Simulation summary

* SnGeClF3 in Aem2: HSE06 calculated bandgap 4.6 eV
* NbV3 in P4/nmm: AM05 calculated bandgap 0.0 eV
* SrMoF6 in I4/m, -1% uniaxial strain along [110]: HSE06 calculated bandgap 2.2 eV
* K2HgF5 in C2/c: HSE06 calculated bandgap 1.6 eV
* Zr3GaSe in Cmcm: PBEsol calculated bandgap 0.0 eV
* C24H12B2N4S4 in P-1, under an applied pressure of 2 GPa: DD-r²SCANH (remark: doubtful: the k-mesh, or the interpolation on it, may be too coarse) calculated bandgap 1.3 eV
* FePt6Cu in P4/mmm: r²SCAN calculated bandgap 0.0 eV
* LiSn2F9 in P-3c1: DD-r²SCANH with spin-orbit coupling calculated bandgap 9.9 eV
* CoCuSb in F-43m: WC calculated bandgap 0.0 eV
* VAg3 in I4/mmm: WC (remark: not the ground state) calculated bandgap 0.0 eV
* Au3In2Sb in Cmcm: HSEsol calculated bandgap 0.0 eV
* Np2N2Se in P-3m1: HSE06 calculated bandgap 1.7 eV
* Ca4PtAu, slab model of the (101) surface, film thickness ~12 Å, {111}-oriented with respect to the parent cubic axes, Sr in place of the outermost Ca: HSE06 calculated bandgap 0.0 eV
* Ba3Sr3P3ICl2 in Cm, (001)-plane biaxial strain: -2.4%: HSE06 calculated bandgap 2.0 eV
* In3Ga2As5 in I-4m2, on the lattice of In3Ga2Sb5: LDA calculated bandgap 0.0 eV
* urea (CH4N2O) in P-421m, under an applied pressure of 4 GPa: r²SCAN+rVV10 calculated bandgap 5.7 eV [experiment: CH4N2O (P-421m) at ambient pressure: optical gap = 6.18 eV (optical data)]
* Mg3Pt2Cu in P4/mmm: HSE06 calculated bandgap 0.0 eV
* Fe4O5F3 in Pc: r²SCAN+U calculated bandgap 1.1 eV
* ordered In0.75Ga0.25Sb in I-42m: HSE06+D3 calculated bandgap 0.7 eV
* Cu4Ag2Au5 in C2/m: r²SCAN calculated bandgap 0.0 eV
* AgPbBr3 in Pm, +2.4% biaxial strain parallel to (001), zero out-of-plane strain: HSE06 calculated bandgap 3.4 eV
* δ-lithium aluminate, (110) facet, 8.2-Å-thick slab: PBEsol calculated bandgap 3.7 eV
* Ag3AuTe2 in P-1: HSE06 calculated bandgap 0.0 eV [experiment: Ag3AuTe2 (cubic petzite, I4132): band gap = 0.58 eV (powder, 300 K, UV-Vis-NIR diffuse reflectance)]
* K3YAc2O6 in C2/m: r²SCAN calculated bandgap 3.9 eV
* GeSi5 in I-4m2, uniaxially strained by -3% along [110], zero transverse strain: HSE06 calculated bandgap 0.8 eV
* NbAuB in P-62m: HSE06 calculated bandgap 0.0 eV
* Rb2MgHf2O6 in R-3: HSE06 calculated bandgap 5.7 eV
* PbZrO3 in R-3: DD-RSH-CAM calculated bandgap 4.5 eV
* rubidium tetrachloroaurate in C2/c: TPSSh calculated bandgap 2.9 eV [experiment: optical gap = 2.37 eV (layered ABX4 type, monoclinic, powder absorption spectroscopy)]
* BaLaAuTeSe2 in Cmcm: HSE06 calculated bandgap 1.8 eV
* Mg2RhAu in Fm-3m, (110) surface, 8.9 Å film: HSE06 calculated bandgap 0.0 eV
* EuGe15SiTe31 in P1: HSE06 calculated bandgap 0.7 eV